Simulation summary

Calculations on the 119Sn Mössbauer spectrum of Sr2CuAu6Sn (space group C2/m) with r²SCAN yield an isomer shift against CaSnO3 or SnO2 (Sn) of 1.80 mm/s, a quadrupole splitting (Sn) of 0.65 mm/s, a field gradient Vzz (Sn) of -7.43 ×10²¹ V/m² and a field gradient's asymmetry (Sn) of 0.57.
Calculations on Ti3Co3GaGe2 (space group P-62m, hexagonal) with r²SCAN yield a net magnetic moment of 0.00 μB/atom.
With r²SCAN, we obtain for Cs3Cu2HgF9 (space group P-3m1) a sizes of spin moments (with spin-orbit coupling, Cu) of 0.76 μB and a net spin moment (with spin-orbit coupling) of 1.99 μB per formula unit.
Calculations on BaTa2O6 (space group P-31m) with r²SCAN yield a bulk modulus of 97 GPa.
With r2SCAN+rVV10, we obtain for C16H19BrFeO3 (space group P21, monoclinic) a mean electron effective mass of 27.00 m_e.
Calculations on Mg4Ag5Al (space group P4/mmm, tetragonal) with r²SCAN yield an absorption of a small sphere in water (400 to 700 nm) of 11 μm²/μm³ and an absorption of a small sphere in water (700 to 1350 nm) of 4.4 μm²/μm³.
Measurements on Hf3Ge2 (P4/mbm) find a band gap of 0 eV (metallic, no gap). Calculations on Hf3Ge2 (space group P4/mbm) with HSE03+SOC yield a calculated band gap of 0.00 eV.
Calculations on CaPt7Bi2P2 (space group I4/mmm, tetragonal) with r²SCAN yield a states at the Fermi level of 0.44 per eV per atom.
Calculations on ordered K0.5Li2.5Bi (space group P3m1, trigonal) with PET-OMat-S+D3(BJ) (machine-learned potential) yield a lowest optical phonon at the zone centre (negative if imaginary) of 36.21 cm⁻¹.
With Stillinger-Weber (force field), we obtain for Cd3ZnS3Se (space group P3m1, trigonal) a volume of 24.1 Å³/atom.
Calculations on Zr4RhZn (space group P4/mmm, tetragonal) with r²SCAN yield an electrons per atom (filled shells, Zr 4d) of 3.1, a band centre from the Fermi level (filled shells, Zr 4d) of -1.66 eV, an electrons per atom (filled shells, Rh 4d) of 8.4, a band centre from the Fermi level (filled shells, Rh 4d) of -2.98 eV, an electrons per atom (filled shells, Zn 3d) of 9.9 and a band centre from the Fermi level (filled shells, Zn 3d) of -7.28 eV.
With LDA, we obtain for MoPt3 (space group Pm-3m) (remark: doubtful) a lowest optical phonon at the zone centre (negative if imaginary) of 108.8 cm⁻¹.
Calculations on V_In in chalcopyrite AgInTe2 with r2SCAN+rVV10 with HSE06 band edges (remark: further charges may be stable) yield a unpaired electrons (charge 0) of 1, a unpaired electrons (charge -1) of 0.00 and a unpaired electrons (charge -3) of 0.00.
Calculations on free carriers (electrons) in Sb4O5Cl2 (space group P21/c, monoclinic) with HSE06 + spin-orbit coupling yield a highest power factor over relaxation time (300 K) of 5.4 ×10¹⁰ W/(m K² s) and a highest power factor over relaxation time (900 K) of 26 ×10¹⁰ W/(m K² s).
Calculations on BaSrAg2P2 (space group P-3m1, trigonal) (-3.6% biaxial strain in the (0001) plane) with GGA-PBEsol yield a calculated band gap of 0.00 eV.
With PET-MAD-S 1.6 (machine-learned potential), we obtain for AgBi2S3F (space group P21/m, monoclinic) a shear modulus (Hill average) of 12.57 GPa, a Young's modulus (Hill average) of 33.98 GPa, a Poisson's ratio (Hill average) of 0.352, a longitudinal speed of sound in a polycrystal of 2.817 km/s, a transverse speed of sound in a polycrystal of 1.347 km/s and an elastic Debye temperature of 161.1 K.
With r2SCAN+rVV10, we obtain for Cs2SnTe2Se (space group C2/m, monoclinic) a gap slope with pressure of -81.8 meV/GPa, a calculated gap slope with log volume of 0.86 eV, a calculated least direct gap slope with log volume of 0.86 eV and a hydrostatic bulk modulus of 10.5 GPa.
With r²SCAN, we obtain for RbGaMo2O8 (space group P-3m1) a calculated band gap of 4.48 eV.
With r2SCAN+rVV10, we obtain for C8H10N4NiO6S2 (space group P-1, triclinic) an energy above hull of 128 meV/atom, a cohesive energy of 4.81 eV/atom and a density of 2.13 g/cm³.
Calculations on Li3NiCoMnO6 (space group C2, monoclinic) with MS2 yield a formation energy of -1.88 eV/atom.
With r²SCAN, we obtain for Ag5Zn2Sn (space group Immm, orthorhombic) a formation energy of 0.04 eV/atom.
With HSE06, we obtain for MgScAlO4 (space group R3m, rhombohedral) a calculated band gap of 6.11 eV.
With r²SCAN, we obtain for LaNi5Ga2 (space group Immm, orthorhombic) a quadrupole coupling size (Ga) of 13.5 MHz and a highest NQR line (Ga) of 6.76 MHz.
Calculations on Ag2MgSnS4(001) surface (space group P-42m, tetragonal) (terminated by a half-occupied layer of Ag over 2 S, from the bulk band edges) with r²SCAN yield a surface electron affinity of 4.46 eV.